Au3K3Sb2 (R-3m) by r2SCAN -> shear elastic modulus 10 GPa, tensile modulus 26 GPa
Cr5S8 (C2/m) by r2SCAN -> shear elastic modulus 45.2 GPa, tensile modulus 112 GPa, Poisson ratio (ν) 0.23, calculated density 3.80 g/cm^3, bulk modulus 67.7 GPa, universal anisotropy index (5G_V/GR + KV/KR − 6) 0.39
AlMn3Th2 (R-3m) by r2SCAN -> shear elastic modulus 46 GPa, tensile modulus 111 GPa
CuRbSe4 (P212121) by r2SCAN+rVV10 -> shear elastic modulus 13.7 GPa, tensile modulus 33.8 GPa, Poisson ratio (ν) 0.23, calculated density 4.85 g/cm^3, bulk modulus 19.8 GPa, universal anisotropy index (5G_V/GR + KV/KR − 6) 1.1
ZnMgSrN2 (P-3m1) by r2SCAN -> shear elastic modulus 82 GPa, tensile modulus 197 GPa
Ag2PtLa (Cmcm) by r2SCAN -> shear elastic modulus 23.0 GPa, tensile modulus 63.8 GPa, Poisson ratio (ν) 0.39, calculated density 10.5 g/cm^3, bulk modulus 89.6 GPa, universal anisotropy index (5G_V/GR + KV/KR − 6) 2.0
SnS2 (R-3m) by r2SCAN+rVV10 -> shear elastic modulus 23.0 GPa, tensile modulus 56.7 GPa, Poisson ratio (ν) 0.23, calculated density 4.38 g/cm^3, bulk modulus 25.0 GPa, universal anisotropy index (5G_V/GR + KV/KR − 6) 5.1 [measured: SnS2 (P-3m1): density 4.5 g/cm³ (288 to 298 K); SnS2 (berndtite, P-3m1): bulk modulus 29 GPa (single crystal, isothermal, linear P-V fit to 5 GPa, static compression)]
ZnBeGe2N4 (I-4) by r2SCAN -> shear elastic modulus 124 GPa, tensile modulus 308 GPa
3R-MoSeS by r2SCAN+rVV10 -> shear elastic modulus 37.8 GPa, tensile modulus 92.1 GPa, Poisson ratio (ν) 0.22, calculated density 5.96 g/cm^3, bulk modulus 39.2 GPa, universal anisotropy index (5G_V/GR + KV/KR − 6) 4.5
ZnPtSrBa (R3m) by r2SCAN+rVV10 -> shear elastic modulus 9.0 GPa, tensile modulus 24.2 GPa, Poisson ratio (ν) 0.34, calculated density 5.83 g/cm^3, bulk modulus 22.8 GPa, universal anisotropy index (5G_V/GR + KV/KR − 6) 2.4
Ti3MoAl2 (P-3m1) by r2SCAN -> shear elastic modulus 75.6 GPa, tensile modulus 193 GPa, Poisson ratio (ν) 0.28, calculated density 5.10 g/cm^3, bulk modulus 146 GPa, universal anisotropy index (5G_V/GR + KV/KR − 6) 0.88
Mn2O3 (C2/c) by r2SCAN+U -> shear elastic modulus 75.4 GPa, tensile modulus 196 GPa, Poisson ratio (ν) 0.30, calculated density 5.05 g/cm^3, bulk modulus 156 GPa, universal anisotropy index (5G_V/GR + KV/KR − 6) 0.42 [measured: Mn2O3 (Ia-3): bulk modulus 169.1 GPa (powder, synchrotron X-ray diffraction in a diamond anvil cell); Mn2O3 (bixbyite, Tl2O3 type, Ia-3): density 5.032 g/cm³ (298 K, X-ray density)]